DFT results

Formula	Space group	experimental value	Theory	Remark	Result
Li2ZrF6	P42/mnm	-	HSE06 hybrid DFT	-	calculated direct band gap 8.85 eV
RbCu2VS4	Ama2	band gap 1.45 eV (optical measurement)	HSE06 hybrid DFT	-	calculated direct band gap 2.22 eV
beta-YF3-type LuF<sub>3</sub>	-	-	r2SCAN meta-GGA	-	calculated direct band gap 8.26 eV
buetschliite (K<sub>2</sub>CaC<sub>2</sub>O<sub>6</sub>)	-	density 2.61 g/cm³ (bütschliite, X-ray density)	HSE06 hybrid DFT	-	calculated direct band gap 6.18 eV; ρ<sub>calc</sub> 2.56 g/cc
KBF<sub>4</sub>	I-42m	-	DFT (PBEsol)	-	calculated direct band gap 8.03 eV
SnRb<sub>2</sub>I<sub>6</sub>	Fm-3m	-	HSE06 hybrid DFT	-	calculated direct band gap 0.69 eV
two-layer pseudowollastonite (CaSiO<sub>3</sub>)	C2/c	density 2.905 g/cm³ (α, pseudowollastonite)	HSE06 hybrid DFT	-	calculated direct band gap 6.57 eV; ρ<sub>calc</sub> 2.90 g/cc; energy above the convex hull of competing phases 20 meV atom⁻¹
Al<sub>5</sub>Sb<sub>2</sub>As<sub>3</sub>	I-4m2	-	HSE06 hybrid DFT	-	calculated direct band gap 1.59 eV
RhCoLi<sub>2</sub>S<sub>4</sub>	C2/c	-	HSE06 hybrid DFT	-	calculated direct band gap 2.09 eV
NF<sub>8</sub>Br	Cmc2<sub>1</sub>	-	HSE06 hybrid DFT	-	calculated direct band gap 5.58 eV
URbF<sub>6</sub>	Cmme	-	r2SCAN+rVV10	-	calculated direct band gap 1.23 eV
GaCl<sub>3</sub>	C2/m	-	HSE06 hybrid DFT	-	calculated direct band gap 5.65 eV
LiBF<sub>4</sub>	I-4	-	HSE06 hybrid DFT	-	calculated direct band gap 10.53 eV
LiKSe	P4/nmm	-	HSE06 hybrid DFT	-	calculated direct band gap 3.56 eV
Tb<sub>2</sub>Ba<sub>3</sub>O<sub>5</sub>I<sub>2</sub>	P4<sub>2</sub>/mnm	-	HSE06 hybrid DFT	4f levels left out	calculated direct band gap 4.97 eV
AsNTeO<sub>7</sub>	P3	-	r2SCAN+D4	-	calculated direct band gap 2.97 eV
ZnLu<sub>2</sub>SrO<sub>5</sub>	P3m1	-	HSEsol	-	calculated direct band gap 4.05 eV; ρ<sub>calc</sub> 8.06 g/cc; energy above the convex hull of competing phases 160 meV atom⁻¹
CuAg<sub>4</sub>TlSe<sub>3</sub>	C2/m	-	HSE06 hybrid DFT	-	calculated direct band gap 0.71 eV
K₂TiO₃	Cmc2₁, no. 36	-	r2SCAN meta-GGA	-	calculated direct band gap 4.47 eV
CrTlICl<sub>2</sub>	I4/m	-	DFT (PBE)	-	calculated direct band gap 0.94 eV
CsGdCdTe3	Cmcm	-	DFT (PBE)	-	calculated direct band gap 0.90 eV
MnVSe2	R3m	-	r2SCAN meta-GGA	-	calculated direct band gap 1.31 eV
rhombohedral CrCl<sub>3</sub>	R-3	optical gap 1.76 eV (single crystal, low-temperature absorbance)	HSE06 hybrid DFT	-	calculated direct band gap 3.95 eV
SnPbTeSe	R3m	-	HSE06 hybrid DFT	-	calculated direct band gap 0.41 eV